We ran r²SCAN on W2Nb (P-3m1) and found that its E above hull is 4 meV/atom, its atomization energy per atom is 7.51 eV atom⁻¹, its N(E_F) is 0.41 per eV per atom, its bare electronic specific heat coefficient γ is 2.91 mJ/(mol K²), its ρ is 15.49 g/cc and its formation energy with SOC is -0.046 eV atom⁻¹. When GaCuPdMn (F-43m) is calculated with r²SCAN, the E above hull is 50 meV/atom, the atomization energy per atom is 3.86 eV atom⁻¹, the N(E_F) is 0.36 per eV per atom, the bare electronic specific heat coefficient γ is 3.40 mJ/(mol K²) and the ρ is 8.80 g/cc. When InRu2La6 (C2/m) is calculated with r²SCAN, the E above hull is 60 meV/atom, the atomization energy per atom is 4.63 eV atom⁻¹, the N(E_F) is 0.92 per eV per atom, the bare electronic specific heat coefficient γ is 19.62 mJ/(mol K²) and the ρ is 7.20 g/cc. We ran r²SCAN on Ag5Zn4Ga (P4/mmm) and found that its E above hull is 38 meV/atom, its atomization energy per atom is 2.31 eV atom⁻¹, its N(E_F) is 0.23 per eV per atom, its bare electronic specific heat coefficient γ is 5.4 mJ/(mol K²) and its ρ is 9.16 g/cc. When amorphous La36Al4O60 is calculated with r2SCAN+rVV10 (remark: a learned potential made the glass), the lattice vibrational entropy at 300 K is 3.14 k_B per atom and the energy of zero-point motion is 50.9 meV/atom. When Ga2NiBa (R-3m) is calculated with r²SCAN, the E above hull is 60 meV/atom, the atomization energy per atom is 3.52 eV atom⁻¹, the N(E_F) is 0.76 per eV per atom, the bare electronic specific heat coefficient γ is 7.20 mJ/(mol K²) and the ρ is 6.15 g/cc. We ran PET-OMAD-S (machine-learned potential) on In2Lu6O (Fm-3m) and found that its lowest zone-center optical phonon frequency (negative if imaginary) is 40.78 1/cm, its isotropically averaged linear thermal expansion coefficient (TEC) at 300 K is 13.82 10⁻⁶/K, its heat-capacity-weighted average of the mode Grüneisen parameters at 300 K is 1.631, its isobaric heat capacity C_p at T = 300 K is 222.12 J/(mol K) and its entropy at 298.15 K is 399.87 J/(mol K). When Ag2CdO4 (I41/amd) is calculated with r2SCAN, harmonic, at constant volume, the lattice specific heat at 298 K in the harmonic approximation (r2SCAN) is 140.0 J/(mol K). We ran r2SCAN+rVV10 on alpha-PtO2 (P-3m1) and found that its constant-volume heat capacity (Cv, 50 K) is 7.2 J/(mol K), its constant-volume heat capacity (Cv, 100 K) is 16.8 J/(mol K), its constant-volume heat capacity (Cv, 200 K) is 36.9 J/(mol K), its constant-volume heat capacity (Cv, 298 K) is 51.6 J/(mol K), its constant-volume heat capacity (Cv, 600 K) is 67.5 J/(mol K) and its constant-volume heat capacity (Cv, 1000 K) is 72.0 J/(mol K). When fcc Rh is calculated with PBEsol+DMFT, the electronic specific heat coefficient is 3.694 mJ/(mol K²). In the lab, it shows a Sommerfeld coefficient of 4.9 mJ/(mol K²) (fcc). We ran PBEsol+DMFT on NbTiSi4 (C2/m) and found that its electronic specific heat coefficient is 7.092 mJ/(mol K²). We ran PBEsol+DMFT on Mo2TaB2 (P4/mbm) (ε_biax = +0.8% in the (001) plane) and found that its electronic specific heat coefficient is 6.915 mJ/(mol K²). When Ru2CaBa3O9 (P-3m1) is calculated with r²SCAN, the average atomic volume at 300 K is 14.16 Å³/atom, the ρ(300 K) is 6.24 g/cc, the bulk modulus without zero-point or thermal effects is 132 GPa, the inverse compressibility at 0 K is 128 GPa, the inverse compressibility at 300 K is 124 GPa and the C_p(300 K) is 310 J/(mol K). When Ru2CaBa3O9 (P63/mmc) is measured, the volume is 14.64 Å³/atom (diffraction). We ran r2SCAN+U on FeSc2SnO6 (P1) and found that its S_vib at 50 K is 7 J/(mol K), its S_vib at 100 K is 36 J/(mol K), its S_vib at 200 K is 111 J/(mol K), its S_vib at 298 K is 180 J/(mol K), its S_vib at 600 K is 331 J/(mol K) and its S_vib at 1000 K is 453 J/(mol K). We ran r²SCAN on Ta2ZnO6 (Pbcn) and found that its constant-volume heat capacity (Cv, 50 K) is 28.8 J/(mol K), its constant-volume heat capacity (Cv, 100 K) is 72.0 J/(mol K), its constant-volume heat capacity (Cv, 200 K) is 135.9 J/(mol K), its constant-volume heat capacity (Cv, 298 K) is 170.1 J/(mol K), its constant-volume heat capacity (Cv, 600 K) is 207.0 J/(mol K) and its constant-volume heat capacity (Cv, 1000 K) is 217.8 J/(mol K). We ran PET-OMAD-S (machine-learned potential) on Al5InAs6 (R3) and found that its lowest zone-center optical phonon frequency (negative if imaginary) is 56.89 1/cm, its isotropically averaged linear thermal expansion coefficient (TEC) at 300 K is 4.725 10⁻⁶/K, its heat-capacity-weighted average of the mode Grüneisen parameters at 300 K is 0.586, its isobaric heat capacity C_p at T = 300 K is 270.0 J/(mol K) and its entropy at 298.15 K is 361.2 J/(mol K).